First-principles data

| compound | symmetry | system | method | remark | result | observed |
|---|---|---|---|---|---|---|
| CdBeSSe | P3m1 | - | MACE-MPA-0+D3(BJ) (machine-learned potential) | without LO-TO splitting | top zone-centre optical mode 540 cm⁻¹ | - |
| Bi2WO6 | Fmm2 | - | r2SCAN+U | - | magnetic moment per atom 0.00 μ_B/atom | - |
| VSe | P63/mmc | - | HSE | not the ground state | calculated bandgap energy 0.00 eV | - |
| Rb-Mg-Bi compound RbMgBi | P4/nmm, tetragonal | lattice fixed to that of KMgBi | r²SCAN | - | bulk modulus B 29 GPa | - |
| Zn2MgS2Te | P3m1, trigonal | - | GGA-PBEsol | doubtful | softest optical mode frequency at q = 0 (negative if unstable) 44.53 cm⁻¹ | - |
| AgBiHgI6 | R3 | - | DD-r2SCANH with spin-orbit coupling | - | difference between the lowest direct and fundamental band gaps (E_dir − Eg) in DD-r2SCANH 0.13 eV | - |
| alpha-germanium telluride | R3m, rhombohedral | (11-20) plane strained biaxially by +3% | CHGNet 0.3.0 (machine-learned potential) | doubtful | softest optical mode frequency at q = 0 (negative if unstable) 53.41 cm⁻¹ | - |
| HZO (HfZrO4) | P21/m, monoclinic | - | SevenNet-0+D3(BJ) (machine-learned potential) | - | ΔEf -3.51 eV/atom | - |
| Na2AgSb | Cmcm | - | r²SCAN | - | density ρ 4.36 g/cm3; energy relative to the most stable decomposition products -35 meV atom⁻¹; energy of cohesion 2.34 eV/atom | - |
| Lu-Mn-Pd compound Lu3MnPd4 | Im-3m, cubic | - | r²SCAN | - | largest local moment 4.28 μB; volume magnetization μ0M 0.00 T; Fermi-level spin polarization magnitude 0.0 %; FM stabilisation energy against the most favourable competing order -114.8 meV per magnetic atom | - |
| 4H-SiC, doped with 10^17.7 cm⁻³ Al, grown at 1870 °C with anion share 1 | - | - | r2SCAN | - | log₁₀ of the free-hole density nh in cm⁻³ 17.24; log10 of the compensating charge density in cm⁻³ 12.23; supersaturation in energy terms -1.80 eV | - |
| CuPt-ordered InAlP2 | R3m | - | HSE | - | calculated minimum direct energy gap 2.45 eV | In0.5Al0.5P (zincblende random alloy, F-43m): smallest direct gap = 2.6 eV (film, low-temperature optical absorption) |
| hexagonal Laves phase Al2Hf | - | - | PBEsol, at 300 K with vibrations | - | PBEsol volume at 300 K including vibrational effects 17.10 Å³/atom | - |
| HfAs | P63/mmc | - | anisotropic Eliashberg theory in r2SCAN | - | Tc (anisotropic Eliashberg, r2SCAN) 0.3 K | - |
| LaTe | P63/mmc | - | GGA-PBEsol | - | phonon-limited basal-plane resistivity at 300 K 54.45 μΩ-cm; c-axis ρe-ph at 300 K 29.17 μΩ-cm; λe-ph 0.294; average distance an electron travels between collisions at 300 K 6.203 nm | LaTe (NaCl type, Fm-3m): resistivity = 50 μΩ cm |
| NaLi3I4 | Pm-3m | - | PET-OMAD-S (machine-learned potential) | - | bulk modulus B 20 GPa | - |
| cesium silver iodide CsAgI2 | Cmc21, orthorhombic | - | r²SCAN | - | ΔEf -1.05 eV/atom | - |
| hafnium tantalum niobium carbide HfTaNb2C4 | P-6m2, hexagonal | 1/1 SL | MACE-MPA-0 (machine-learned potential) | - | Voigt–Reuss–Hill shear modulus 80.64 GPa; E_VRH 220.6 GPa; C11 393.9 GPa; C12 321.0 GPa; C13 140.5 GPa; C33 514.6 GPa | - |
| K2Te | Fm-3m | - | GGA-PBEsol | - | softest optical mode frequency at q = 0 (negative if unstable) 107.2 cm⁻¹ | - |
| Ba2TiO6Te | R3m, rhombohedral | wavelength: 1550 | crystal optics for second-harmonic generation (r2SCAN's bands, shifted to HSE06's gap) | - | birefringent walk-off at the best phase-matching orientation for a 1550 nm pump 3.5 degrees; birefringence (λ = 1550 nm) 0.128; shortest phase-matching SHG output wavelength 387 nm | - |
| Sr2AgPBr2 | P63/mmc | - | r²SCAN | - | ΔEf -1.62 eV/atom | - |
| indium gallium selenide InGa7Se8 | P3m1, trigonal | [1-100]–[0001] shear strain: +2.4% | PBE+D3(BJ) | - | hole effective mass (harmonic mean over directions) 0.191 mₑ; strain energy 0.478 meV atom⁻¹; τ 0.242 GPa | - |
| strontium magnesium nitride SrMg2N2 | P-3m1, trigonal | (0001) plane strained biaxially by +1.6% | GGA-PBEsol | - | conduction-band effective mass 0.19 mₑ | - |
| strontium gallium tin hydride SrGaSnH | P3m1, trigonal | (0001) plane strained biaxially by +1.6% | MACE-MPA-0 (machine-learned potential) | without LO-TO splitting | top zone-centre optical mode 1144 cm⁻¹ | - |
| AgFe2GaTe4 | I-42m | - | r2SCAN+rVV10 | - | electron DOS mass 0.95 mₑ; electron effective mass in the lightest direction 1.05 mₑ; heaviest principal electron mass 1.31 mₑ; splitting between the lowest and next conduction bands at the conduction band minimum 0.21 eV; DOS effective mass md* for holes 1.06 mₑ; effective hole mass mh* along the direction of smallest mass 0.62 mₑ | - |
| lead tin sulfide Pb2SnS3 | P-3m1, trigonal | - | GGA-PBEsol | - | Voigt–Reuss–Hill shear modulus 33.27 GPa; E_VRH 84.22 GPa; C11 102.0 GPa; C12 30.87 GPa; C13 46.62 GPa; C33 86.52 GPa | - |
| lanthanum iron palladium oxide La2FePdO6 | C2/m, monoclinic | - | HSE | - | calculated minimum direct energy gap 1.88 eV | - |
| Ta2SiO7 | P21 | - | GGA-PBE | - | magnetic moment per atom 0.00 μ_B/atom | - |
| platinum zirconium selenide PtZr2Se6 | R-3, rhombohedral | NSP calculation | r²SCAN | - | density ρ 6.06 g/cm3; energy of cohesion 4.70 eV/atom | - |
| LiSbS3 | R3c | - | HSE06@PBE | - | calculated bandgap energy 1.11 eV | - |
| B2 PdMg | - | - | r²SCAN | - | DOS near EF (about ±0.2 eV) 0.427 states/eV per atom; avg. Fermi velocity vF 8.357 10⁵ m/s; intraband plasma frequency ωp (isotropic average) 7.771 eV; ρ × λ (directional average) 8.155 10⁻¹⁶ Ω m² | - |
| manganese rhodium arsenide Mn3Rh4As | Im-3m, cubic | - | r2SCAN+rVV10 | - | density ρ 9.78 g/cm3; energy relative to the most stable decomposition products 23 meV atom⁻¹; energy of cohesion 5.06 eV/atom; total DOS at the Fermi energy 0.28 per eV per atom | - |